Computed values

DFT-r2SCAN gives Li2LaSn (space group #225) a volumetric mass density of 5.19 g/cm^3, an E_hull (compound itself excluded from the hull) of 38 meV per atom and a total DOS at the Fermi energy of 0.34 per eV per atom. r2SCAN+rVV10 gives KAs4O6I (space group #191) a net magnetic moment μ of 0.00 μB per atom. DFT-PBE gives RbPdPS4 (space group I4/mcm) a volume per atom of 31.6 Å³ per atom. DFT-r2SCAN predicts that K3Ca2H7 (space group #139) has a net magnetic moment μ of 0.00 μB per atom. r2SCAN+U predicts that ZnMn2O4 (space group I41/amd) has an E_hull (compound itself excluded from the hull) of -33 meV per atom. DFT-r2SCAN predicts that VTaC2 (space group #187) has a volume per atom of 11.9 Å³ per atom. DFT-PBE predicts that cubic Laves phase LaIr2 has a volume per atom of 19.3 Å³ per atom. As measured, it has a volume of 18.92 Å³/atom (diffraction). DFT-r2SCAN gives CaRhF6 (space group #148) a Wulff shape elongation of 1.14, a flatness of the crystal's equilibrium form of 1, an average surface energy of the equilibrium crystal shape of 0.30 J/m2 and a formation energy of a 5 nm nanoparticle of -2.632 eV atom⁻¹. PBE+D3(BJ) predicts that a sheet of MgAl2H8 (space group #164) (number of layers: 3) has a cleavage energy E_cl of 0.39 J/m2. DFT-r2SCAN gives CsNbB2O6 (space group Pmn21) a calculated minimum vertical gap between the valence and conduction bands of 4.00 eV. r2SCAN+rVV10 predicts that NaBeP (space group #194) has a volumetric mass density of 2.07 g/cm^3, an E_hull (compound itself excluded from the hull) of -114 meV per atom and a cohesive energy of the solid of 3.45 eV atom⁻¹. DFT-PBEsol gives antifluorite K2Se (space group Fm-3m) a G_H of 8.79 GPa, a Hill Young's modulus E_H of 22.58 GPa, a c11 of 30.90 GPa, a c12 of 10.82 GPa and a c44 of 8.04 GPa. r2SCAN+D4 gives NbI4 (space group Cmc21) a calculated bandgap energy of 0.61 eV. DFT-PBEsol gives LiMgIrAl (space group F-43m) a phonon-limited resistivity along the most conductive direction at room temperature, including spin-orbit coupling of 6.79 μΩ-cm, an anisotropy of the resistivity tensor (largest/smallest eigenvalue) with spin-orbit effects of 1, a Ziman electron-phonon resistivity at 77 K with SOC of 1.00 μΩ-cm, a temperature coefficient of the phonon-limited resistivity at room temperature with spin-orbit coupling of 0.38 % per K, a Drude relaxation time at room temperature with spin-orbit coupling of 17.6 fs and a ħω_p (PBEsol+SOC) of 6.39 eV. DFT-PBEsol gives Sr (space group Fm-3m) a volume per atom of 51.9 Å³ per atom. When it is measured, the volume is 56.32 Å³/atom (diffraction). r2SCAN+U predicts that Tl2FeAlO4 (space group #82) has a volumetric mass density of 7.24 g/cm^3. DFT-HSE06 predicts that olivine-type Mg2SnSe4 has a calculated bandgap energy of 2.37 eV. DFT-PBEsol predicts that CaPd6Pb (space group #225) has a volumetric mass density of 11.19 g/cm^3 and a total DOS at the Fermi energy of 0.69 per eV per atom. GLLB-SC predicts that zincblende CdSe has a hole effective mass (harmonic mean over directions) of 0.237 mₑ. Experimentally, CdSe (P63mc) has a hole mass of 0.6 m_e. DFT-r2SCAN gives La2Rh2Bi (space group #194) a volume per atom of 27.6 Å³ per atom. DFT-r2SCAN gives full-Heusler LuPd2Pb a G of 28 GPa and a Young modulus of 78 GPa. DFT-r2SCAN predicts that LaYO2Cl2 (space group #51) has a volumetric mass density of 5.00 g/cm^3, an E_hull (compound itself excluded from the hull) of 21 meV per atom and a cohesive energy of the solid of 6.16 eV atom⁻¹. r2SCAN+rVV10 predicts that Sc2RuIn (space group #123) has a volumetric mass density of 6.65 g/cm^3, an E_hull (compound itself excluded from the hull) of -96 meV per atom, a cohesive energy of the solid of 5.10 eV atom⁻¹ and a total DOS at the Fermi energy of 0.30 per eV per atom. DFT-r2SCAN predicts that Sr2Sb2O2Se3 (space group #12) has a volumetric mass density of 5.30 g/cm^3, an E_hull (compound itself excluded from the hull) of -18 meV per atom and a cohesive energy of the solid of 4.11 eV atom⁻¹.